Calculated properties

CsAl<sub>3</sub>(Se<sub>2</sub>O<sub>5</sub>)<sub>3</sub>(SeO<sub>3</sub>)<sub>2</sub> (P-62c) by r2SCAN meta-GGA => energy above the convex hull 0.0 meV/atom, atomization energy per atom 4.22 eV/atom, density ρ 3.97 g/cm^3
zinc-blende BP (F-43m) by DFT (PBEsol) => cell volume per atom 11.5 Å³/atom; vs experiment: volume = 11.77 Å³/atom (diffraction)
monoclinic AlNbO4 (C2/m), holes by r²SCAN with spin–orbit coupling (remark: The holes are so heavy that they may hop rather than move in bands, which the calculation assumes) => maximum PF/τ at room temperature 12 ×10¹⁰ W/(m K² s), maximum PF/τ at 600 K 15 ×10¹⁰ W/(m K² s), maximum PF/τ at 900 K 16 ×10¹⁰ W/(m K² s)
Zr<sub>4</sub>PTe<sub>5</sub> (C2/m) by r²SCAN+rVV10 => D(E<sub>F</sub>) with spin-orbit interaction 0.32 per eV per atom
RhGaGe (Ima2) by r2SCAN meta-GGA => intensity reflection coefficient at 450 nm 48 %, intensity reflection coefficient at 550 nm 57 %, intensity reflection coefficient at 633 nm 62 %, intensity reflection coefficient at 650 nm 63 %
Ti<sub>3</sub>Ni<sub>4</sub>Zn (R-3m), (10-11) slab, top layer a half-occupied layer of Zn, then Ni by r2SCAN meta-GGA => surface energy γ 2.16 J/m^2
Ca<sub>2</sub>Os<sub>2</sub>I (P6<sub>3</sub>/mmc) by r²SCAN+rVV10 => principal EFG component V<sub>zz</sub> at the Ca site -0.39 ×10²¹ V/m², asymmetry parameter of the electric field gradient at Ca 0.00, magnitude of the Ca quadrupole coupling constant 0.386 MHz, Ca NQR frequency ν<sub>NQR</sub> (highest line) 0.083 MHz, principal EFG component V<sub>zz</sub> at the I site 7.89 ×10²¹ V/m², asymmetry parameter of the electric field gradient at I 0.00
Na<sub>3</sub>Ba<sub>3</sub>BiAs<sub>2</sub> (P-62m) by r²SCAN+rVV10 => electron density-of-states effective mass 0.34 m₀, conduction band effective density of states N<sub>c</sub> at room temperature 4.9e+18 cm⁻³, splitting between the lowest and second-lowest conduction bands 0.17 eV, m<sub>h</sub>* 0.56 m₀, hole DOS mass m<sub>dh</sub> 0.63 m₀, effective density of states in the valence band at room temperature 1.3e+19 cm⁻³
AlInN<sub>2</sub> (100) (Pmc2<sub>1</sub>) [wurtzite (11-20)]/CsAgO (110) (I4/m) heterointerface by r²SCAN+rVV10 with HSE06 band edges => valence band offset (AlInN<sub>2</sub> relative to CsAgO) 1.22 eV, conduction band offset (AlInN<sub>2</sub> relative to CsAgO) 0.998 eV
CuSn2S4 (Fd-3m) by r2SCAN meta-GGA => D(E<sub>F</sub>) with spin-orbit interaction 0.41 per eV per atom
Pd5Cu4Ga (P4/mmm) by r2SCAN meta-GGA => ε<sub>2</sub>^inter(0.5 eV) 61, ε<sub>2</sub>^inter(0.75 eV) 40, ε<sub>2</sub>^inter(1 eV) 32, ε<sub>2</sub>^inter(1.25 eV) 33, ε<sub>2</sub>^inter(1.5 eV) 32, ε<sub>2</sub>^inter(2 eV) 16
ScNi<sub>4</sub>Cd (F-43m) by r2SCAN meta-GGA => cell volume per atom 13.2 Å³/atom
La<sub>3</sub>Pd<sub>8</sub>Au (R3m) by r2SCAN meta-GGA => average interband ε₂ between 800 and 2500 nm 35
Cd<sub>3</sub>ZnS<sub>3</sub>Te (Cm), (010) slab, thickness t = 6.2 Å by EV93 => surface electron affinity (EA) 3.26 eV
SrBiPtO<sub>6</sub> (P312) by r2SCAN meta-GGA => bare conduction-electron plasma energy E<sub>p</sub> 1.30 eV, lowest principal unscreened plasma frequency 0.88 eV, lowest plasmon energy 0.87 eV, transparency window width above the plasmon energy 0.07 eV, solar absorptance α<sub>s</sub> (opaque) 82 %, T<sub>vis</sub> of a 10 nm film 83 %
Ti<sub>6</sub>BAs<sub>2</sub> (P-62m) by r2SCAN meta-GGA => principal EFG component V<sub>zz</sub> at the B site -0.77 ×10²¹ V/m², asymmetry parameter of the electric field gradient at B 0.00, magnitude of the B quadrupole coupling constant 0.756 MHz, B NQR frequency ν<sub>NQR</sub> (highest line) 0.378 MHz, principal EFG component V<sub>zz</sub> at the As site 0.76 ×10²¹ V/m², asymmetry parameter of the electric field gradient at As 0.00
CaZnO<sub>2</sub> (Pnma) by r2SCAN meta-GGA => specific heat c<sub>v</sub> at 298 K 0.603 J/g·K
LaPd<sub>5</sub>Ge<sub>2</sub> (Immm) by r2SCAN meta-GGA => formation energy per atom -0.70 eV/atom
Pt3Ni (P4/mmm) by LDA+SOC => magnetization M 0.02 μ_B/atom
Nb<sub>3</sub>MoAl<sub>4</sub> (Pmm2) by DFT (PBEsol) => calculated band gap E<sub>g</sub> 0.00 eV
NaCl (110) (Fm-3m) with a Hf<sub>5</sub>Si<sub>3</sub> (10-10) (P6<sub>3</sub>/mcm) overlayer by r²SCAN+rVV10 => closest atomic contact across the interface 2.62 Å, interface dipole potential 1.56 eV
CaRhRuO<sub>6</sub> (P-31c) by r2SCAN meta-GGA => G 44.8 GPa, Young's modulus of elasticity 118 GPa, Poisson's coefficient ν 0.32, density ρ 4.98 g/cm^3, bulk modulus 92.8 GPa, universal elastic anisotropy (A<sub>U</sub>) 0.91
FrPd<sub>2</sub>Sb (Pmmn) by r²SCAN+rVV10 => bare conduction-electron plasma energy E<sub>p</sub> 3.73 eV, lowest principal unscreened plasma frequency 0.81 eV, lowest plasmon energy 14.30 eV, solar absorptance α<sub>s</sub> (opaque) 55 %, energy width ΔE of the hyperbolic window 1.59 eV
Y3Ag3TiS8 (R-3m) by r²SCAN shifted to the HSE06 gap => refractive index in the long-wavelength limit 2.65, high-frequency dielectric constant ε<sub>∞</sub> 7.01, real part of the complex refractive index at 589 nm 3.26, long-wavelength Δn 0.088, birefringence (λ = 589 nm) 0.198, direct absorption onset at α = 1 μm⁻¹ 1.98 eV
TiVFeCo (F-43m), Vac<sub>Fe</sub><sup>×</sup>, 32-atom supercell by DFT (PBEsol) => electronic density of states near the Fermi level (within about 0.4 eV) 1.116 states/eV per atom, spin polarization around the Fermi energy 31.29 %, total spin magnetic moment of the cell 11.59 μB, maximum local spin moment 1.121 μB
YAgSe<sub>2</sub> (P-3m1) by MACE-MPA-0+D3(BJ) (machine-learned potential) => lowest optical phonon frequency at Γ (imaginary shown as negative) 54.32 cm⁻¹
La<sub>6</sub>WO<sub>12</sub> (R-3) by HSE06 hybrid DFT => largest principal value of the lattice thermal conductivity tensor at room temperature (HSE06, phonon BTE) 3.30 W/(m·K)
Zn2MoO4(SeO3) (P21) by r2SCAN meta-GGA => stiffness matrix element C<sub>44</sub> 27.1 GPa, stiffness matrix element C<sub>55</sub> 18.8 GPa, stiffness matrix element C<sub>66</sub> 27.3 GPa, stiffness matrix element C<sub>15</sub> 1.1 GPa, stiffness matrix element C<sub>25</sub> 3.2 GPa, stiffness matrix element C<sub>35</sub> 9.2 GPa
Li<sub>3</sub>RuO<sub>4</sub> (P2/c) by time-dependent LDA => position of the main maximum of −Im(1/ε) in TD-DFT 22.8 eV
CdMn<sub>3</sub>Se<sub>2</sub>Te<sub>2</sub> (R3m), 1.5 GPa by HSE06 hybrid DFT (remark: not the ground state) => magnetization M 1.88 μ_B/atom
beta-SnSe, (010) slab, top layer Sn, then Se by r²SCAN+rVV10 => change in distance of the outermost Sn atoms from the slab midplane on relaxation -0.02 Å
Y<sub>12</sub>Fe<sub>6</sub>Ge (Im-3) by r2SCAN meta-GGA => magnetization M 0.47 μ_B/atom